Simulation summary

According to r²SCAN+rVV10 shifted to the HSE06 gap, FH₆NaO₆Te (space group No. 146) has a direct optical absorption onset E_onset at 1 μm⁻¹ of 6.22 eV, a calculated absorption onset energy minus bandgap of 0.21 eV, a direct optical absorption onset E_onset at 10 μm⁻¹ of 6.73 eV, an optical absorption coefficient for vertical transitions at a wavelength of 589 nm of 0.00 per μm and a η_max of an ideal 0.5 μm thick solar cell (direct transitions only) of 0.0 %.

At the DFT-HSE06 level, Sr(IO₃)₂·H₂O (space group No. 15) shows an electronic dielectric constant of 3.16, a refraction index of 1.78, an optical anisotropy Δn of 0.106, a below-gap reflectance of 0.078 and an electronic part of the polarisability (αel) of 16.7 Å³ per formula unit.

At the DFT-r2SCAN level, CdZn4Se3Te2 (space group Imm2) shows a lowest optical phonon frequency at Γ (imaginary shown as negative) of 36.12 1/cm, an orientation-averaged phonon thermal conductivity at 300 K of 6.049 W/(m K) and a lattice thermal conductivity (κxx + κyy + κzz)/3 at 300 K with one isotope per element of 6.224 W/(m K).

At the DFT-r2SCAN level, amorphous SiO2/HfO2 with an oxide layer of 50% Ga and 50% Y (remark: a learned potential made the glass) shows a Vth change of -0.249 V, an added stack thickness Δt of 2.28 angstrom and a ΔE per cation vs. crystalline oxide of 0.092 eV.

At the DFT-r2SCAN level, the (3 1 0) facet of Bi₂O₅Si (space group No. 36) (O termination above O) shows a displacement of surface oxygen atoms away from the middle of the slab of -0.44 angstrom.

At the DFT-r2SCAN level, Sc12Fe6In (space group Im-3) shows a 3d orbital population per Sc atom (occupied states) of 1.9, an occupied Sc 3d band center relative to the Fermi level of -1.39 eV, a 3d orbital population per Fe atom (occupied states) of 6.9, an occupied Fe 3d band center relative to the Fermi level of -2.29 eV, a 5s orbital population per In atom (occupied states) of 1.3 and an occupied In 5s band center relative to the Fermi level of -5.84 eV.

At the DFT-r2SCAN level, Ca2ZrTiO6 (space group C2/m) shows a cell volume per atom of 12.1 Å³/atom.

At the r²SCAN with HSE06's shift level, Si₀.₆₅Sr₀.₂B₀.₁₅O₀.₇₄N₀.₆₅₆ glass (remark: a learned potential made the glass) shows a calculated Tauc band gap of 5.087 eV and a RI at 633 nm of 1.729.

At the vdW-DF2 level, Al₃RhS₆ (space group No. 148) shows a calculated band gap Eg of 0.91 eV.

According to r²SCAN+rVV10, BiLa₅Te₄ (space group No. 139) has a density of 6.86 g/cm3, an E_hull (compound itself excluded from the hull) of 3 meV/atom, a crystal binding energy relative to isolated atoms of 5.11 eV atom⁻¹ and an electronic DOS g(EF) of 0.61 per eV per atom.

According to DFT-r2SCAN, CrIr₃Rh (space group No. 8) has a formation energy of -0.13 eV atom⁻¹.

According to r²SCAN+rVV10, Co₂PtS₃ (space group No. 139) has a magnetization M of 0.00 Bohr magnetons per atom.

At the DFT-r2SCAN level, BaF₄Sn (space group No. 63) shows a hole DOS mass mdh of 4.4 m_0, an effective density of states at the valence band edge at 300 K of 2.3e+20 cm^-3 and an energy separation between the two highest valence bands of 0.37 eV.

At the DFT-HSE06 level, Ba2AlTaO6 (space group Fm-3m) shows an electron band mass of 0.83 m_0.

At the HSE06 with spin–orbit coupling level, B2 AlRh shows an electrical conductivity per relaxation time σ/τ of the undoped material at 300 K of 530 ×10¹⁸ per Ω m s, an electrical conductivity per relaxation time σ/τ of the undoped material at 600 K of 530 ×10¹⁸ per Ω m s and an electrical conductivity per relaxation time σ/τ of the undoped material at 900 K of 530 ×10¹⁸ per Ω m s.

At the r²SCAN+U shifted to the HSE06 gap level, Li3Ni2CoO6 (space group C2/m) shows a na(589 nm) of 2.40, an index of refraction at 589 nm for light polarized perpendicular to the ab-plane of 2.75 and a refractive index n along [010] at λ = 589 nm of 2.97.

According to r²SCAN+rVV10, Cs₃I₅Zn (space group No. 62) has a G of 6.2 GPa, a Young's modulus E of 15.9 GPa, a Poisson ratio (ν) of 0.28, a density of 4.40 g/cm3, a B of 11.9 GPa and an elastic anisotropy (universal index) of 0.31.

At the r²SCAN0 level, orthorhombic CuFe₂S₃ shows a calculated minimum direct band gap of 2.90 eV.

At the r²SCAN with spin–orbit coupling level, AgSe₃Te (space group No. 12) (remark: The undoped crystal's own electrons and holes change the coefficient by 10 μV/K or more up to 10²⁰ per cm³ at 300 K, up to 10²⁰ at 600 K and up to 10²¹ at 900 K, and the second set's often at heavier doping and lower temperature too. Those values, of which some even have their sign reversed, hang on the overlap, and on giving electrons and holes the same relaxation time. r2SCAN can close a real gap. HSE06 gives these bands a gap of 0.16 eV) shows a Seebeck coeff. (intrinsic, 3rd most conductive direction, 300 K) of -75 uV/K, a Seebeck coeff. (intrinsic, 3rd most conductive direction, 600 K) of -101 uV/K and a Seebeck coeff. (intrinsic, 3rd most conductive direction, 900 K) of -129 uV/K.

According to r²SCAN+rVV10, Ag₃FrS₂ (space group No. 164) has an abs(CQ) for S of 6.87 MHz and a highest NQR transition frequency for S of 3.43 MHz.

At the r²SCAN+U level, Cr₂MnO₈Ru (space group No. 65) shows a minimum chromium–oxygen bond distance d_min of 1.90 angstrom, a minimum manganese–oxygen bond distance d_min of 1.90 angstrom and a minimum ruthenium–oxygen bond distance d_min of 1.92 angstrom.

In experiments on Fe3NNi (fcc), the saturation moment per atom is 1.43 μB. At the r²SCAN with spin–orbit coupling level, Fe₃NNi (space group No. 63) shows a total spin magnetisation (μ₀M_spin) of 2.00 T.

At the HSE06+BSE level, BrCsHI (space group No. 6) shows a lowest direct exciton binding energy of 1.081 eV, a spectral position of the lowest-energy bright exciton of 3.775 eV and a refractive index at 589 nm including excitonic effects of 1.956.

At the DFT-r2SCAN level, the 119Sn Mössbauer spectrum of Y3Rh2Sn3 (space group Cmcm) shows a site-averaged isomer shift δIS (CaSnO₃ or SnO₂ reference) of 1.72 mm/s.

At the DFT-PBEsol level, GaNO₂Zn₂ (space group No. 36) shows an electron band mass of 0.15 m_0.

At the DFT-r2SCAN level, AlBaO₆Ru (space group No. 149) shows an elastic modulus c11 of 207 GPa, an elastic modulus c12 of 106 GPa, an elastic modulus c13 of 46.8 GPa, an elastic modulus c33 of 99.9 GPa, an elastic modulus c44 of 29.9 GPa and an elastic modulus c15 of -18.6 GPa.

When AlNi3 (Pm-3m) is measured, the shear modulus is 77.3 GPa (L1_2), the Young's modulus is 201 GPa (γ', polycrystalline average), the C11 is 223 GPa (single crystal, 300 K), the C12 is 149 GPa (L1_2, extrapolated to 0 K), the C44 is 125 GPa (quoted from Yoo) and the Poisson's ratio is 0.305 (polycrystal, 298 K). According to MACE-MPA-0 (machine-learned potential), γ′-AlNi₃ has a polycrystalline shear modulus in the Voigt-Reuss-Hill approximation of 75.22 GPa, a VRH Young's modulus of 195.2 GPa, a single-crystal elastic constant C11 of 207.8 GPa, a single-crystal elastic constant C12 of 136.8 GPa, a single-crystal elastic constant C44 of 123.7 GPa and a Poisson's ratio from the Hill-averaged bulk and shear moduli of 0.297.

According to DFT-HSE06, ordered Cd₀.₇₅Zn₀.₂₅Se (space group No. 121) (temperature: 300) has a lattice thermal conductivity (LTC) along the highest-LTC direction, HSE06-BTE, 300 K of 6.56 W/(m K), a direction-averaged LTC in the isotopically pure limit at 300 K (phonon BTE at the HSE06 level) of 6.56 W/(m K), a relative contribution of four-phonon processes to the scattering of heat-carrying modes at 300 K, from the Boltzmann transport equation with HSE06 of 17.1 %, a phonon MFP at 50% of cumulative κL at 300 K from the HSE06 Boltzmann transport equation of 190.5 nm, a κ_lat (a axis, 300 K, HSE06 BTE) of 6.56 W/(m K) and a BTE-calculated LTC along the b axis at 300 K using HSE06 of 6.56 W/(m K).

At the DFT-r2SCAN level, Mg₃MnPd₆ (space group No. 11) shows a magnetization M of 0.00 Bohr magnetons per atom.

At the DFT-r2SCAN level, DyPdSb (space group No. 186) shows an abs(CQ) for Sb of 88.8 MHz and a highest NQR transition frequency for Sb of 26.6 MHz.

At the DFT-r2SCAN level, the vacancy-C pair (V_Al–C_N) in wurtzite AlN (remark: C_N–v_Al(+5) can rearrange into a lower defect; C_N–v_Al(+5) may not be converged; C_N–v_Al can rearrange into a lower defect; C_N(+4) may not be converged; v_Al can rearrange into a lower defect) shows a pairing energy for (C_N–V_Al) (q = +5) formed from C_N (q = +4) + V_Al (q = +1) (energy cost of separating the pair) of 6.35 eV.

At the r²SCAN+rVV10 level, Ge₃SSe₂ (space group No. 2) shows an average nearest-neighbor distance around S (CN = 3) of 2.421 angstrom.